{"compound": "hexagonal NbC", "space_group": "P-6m2, no. 187", "method": "PBE+SOC", "theoretical bandgap [eV]": 0.00, "measured": "NbC (Fm-3m): band gap 0 eV (a metal, no gap)"}
{"compound": "trigonal CdP2O6", "space_group": "P-31m, no. 162", "method": "DFT (PBEsol)", "theoretical bandgap [eV]": 4.09}
{"compound": "tetragonal SmRh2Ge2", "space_group": "I4/mmm, no. 139", "method": "r2SCAN meta-GGA", "remark": "4f levels left out", "theoretical bandgap [eV]": 0.00}
{"compound": "tetragonal YFe4Co8", "space_group": "I4/mmm, no. 139", "method": "r2SCAN meta-GGA", "theoretical bandgap [eV]": 0.00}
{"compound": "HfO2", "space_group": "P42/nmc", "system": "(100) surface, 3.5 Å film", "method": "PBE0@PBE", "theoretical bandgap [eV]": 6.39, "measured": "bulk HfO2 (monoclinic, P21/c): band gap 5.7 eV"}
{"compound": "orthorhombic Tl2P2S6", "space_group": "Immm, no. 71", "method": "G0W0 with spin-orbit coupling", "theoretical bandgap [eV]": 3.01}
{"compound": "orthorhombic Na2NiSe2", "space_group": "Cmc21, no. 36", "method": "r2SCAN meta-GGA", "theoretical bandgap [eV]": 0.70}
{"compound": "orthorhombic KAlS2", "space_group": "P212121, no. 19", "method": "an optimally tuned hybrid", "theoretical bandgap [eV]": 6.16}
{"compound": "monoclinic Rb6(TeO3)TeF2", "space_group": "Cm, no. 8", "method": "HSE06 hybrid DFT", "theoretical bandgap [eV]": 3.19}
{"compound": "monoclinic WMoS2Se2", "space_group": "Cm, no. 8", "system": "+1.5% biaxial strain parallel to (100), zero out-of-plane strain", "method": "r²SCAN+rVV10", "theoretical bandgap [eV]": 0.85, "measured": "WMoS2Se2 (alloy, P63/mmc): optical gap 1.74 eV (nanostructure, UV-Vis absorbance)"}
{"compound": "monoclinic LiAs3O4Cl2", "space_group": "Cc, no. 9", "method": "HSE06 hybrid DFT", "theoretical bandgap [eV]": 4.22}
{"compound": "cubic ordered Na0.25Li0.75Cl", "space_group": "Pm-3m, no. 221", "method": "DFT (PBEsol)", "theoretical bandgap [eV]": 5.82}
{"compound": "tetragonal LuBi2O4Br", "space_group": "P4/mmm, no. 123", "method": "an optimally tuned hybrid with spin-orbit coupling", "theoretical bandgap [eV]": 2.76}
{"compound": "Ga5P3Se2S", "space_group": "Pmm2", "method": "HSE06 hybrid DFT", "theoretical bandgap [eV]": 2.34}
{"compound": "tetragonal ordered Mg0.5Zn0.5S", "space_group": "I-42d, no. 122", "method": "HSE06 hybrid DFT", "theoretical bandgap [eV]": 3.94}
{"compound": "tetragonal Cs4MoO5", "space_group": "I-4, no. 82", "method": "HSE06 hybrid DFT", "theoretical bandgap [eV]": 2.96}